How well do first-principles methods describe W (Im-3m)?

Superconducting temperature
- calculated, r2SCAN: 0 K
- calculated, PBEsol with spin–orbit coupling: 0 K
- calculated, Eliashberg theory (on r²SCAN's linear response, with PBEsol's spin-orbit correction), by isotropic Eliashberg theory: 0 K
- lab: 0.0154 K
- lab: 0.015 K (bulk)
- lab: 0.01558 K (mean of repeated cooldowns, CMN magnetic thermometry)

Volume
- calculated, r²SCAN+D3(BJ)-ATM: 15.81 Å³/atom
- calculated, EAM (force field): 15.85 Å³/atom
- calculated, PBEsol: 15.7 Å³/atom
- calculated, WC: 15.79 Å³/atom
- calculated, HSEsol: 15.57 Å³/atom
- calculated, optB88-vdW: 16.09 Å³/atom
- calculated, revPBE+D3: 15.62 Å³/atom
- calculated, PBE0: 15.85 Å³/atom
- calculated, vdW-DF-cx: 15.72 Å³/atom
- calculated, HSE06: 15.82 Å³/atom
- calculated, r2SCAN: 15.91 Å³/atom
- calculated, PBE: 16.12 Å³/atom
- calculated, optB86b-vdW: 15.82 Å³/atom
- calculated, revPBE: 16.27 Å³/atom
- lab: 15.85 Å³/atom (diffraction)

Heat capacity at 300 K
- calculated, PBE: 24.25 J/(K mol W)
- calculated, PET-OMAD-S (machine-learned potential): 24 J/(K mol W)
- calculated, r2SCAN: 24.1 J/(K mol W)
- calculated, PBEsol: 24.18 J/(K mol W)
- lab: 24.5 J/(mol K) (heat capacity)
- lab: 23.9 J/(mol K) (heat capacity, bcc, 273 K)
- lab: 24.8 J/(mol K) (heat capacity, bcc, 298 K)
- lab: 24.6 J/(mol K) (heat capacity, at STP)

C12
- calculated, PBE0: 208 GPa
- calculated, LAK: 192 GPa
- calculated, HSE06: 206 GPa
- calculated, HSEsol: 216 GPa
- calculated, PBEsol: 214.9 GPa
- calculated, LDA: 223.1 GPa
- calculated, r²SCAN+D4: 207 GPa
- calculated, vdW-DF-cx: 214 GPa
- calculated, BEEF-vdW: 198 GPa
- calculated, r2SCAN: 206.1 GPa
- calculated, SevenNet-l3i5 (machine-learned potential): 254.6 GPa
- calculated, RPBE: 190 GPa
- calculated, OFR2: 214 GPa
- calculated, PBE: 200.6 GPa
- lab: 198 GPa (cubic, single crystal, 293 K)
- lab: 204.95 GPa (bcc)
- lab: 204.6 GPa (single crystal, 298 K, ultrasonic pulse superposition)

Poisson's ratio
- calculated, RPBE: 0.286
- calculated, HSE06: 0.277
- calculated, vdW-DF3-opt2: 0.292
- calculated, B3LYP: 0.283
- calculated, revPBE: 0.289
- calculated, rSCAN: 0.294
- calculated, EAM (force field): 0.28
- calculated, PBE0: 0.266
- calculated, LDA: 0.296
- calculated, PET-MAD-S 1.6 (machine-learned potential): 0.272
- calculated, revTPSS: 0.285
- calculated, OFR2: 0.292
- calculated, r2SCAN: 0.286
- calculated, vdW-DF2: 0.292
- lab: 0.27 (polycrystal, 298 K)

Thermal expansion at 300 K
- calculated, r2SCAN: 4.2 10⁻⁶/K
- calculated, PBE: 4.657 10⁻⁶/K
- calculated, PET-OMAD-S (machine-learned potential): 5.202 10⁻⁶/K
- calculated, PBEsol: 4.392 10⁻⁶/K
- lab: 4.5 10⁻⁶/K (bcc, wire)
- lab: 4.6 10⁻⁶/K (wire)
- lab: 4.44 10⁻⁶/K (300 K, well annealed)
- lab: 4.59 10⁻⁶/K (bcc)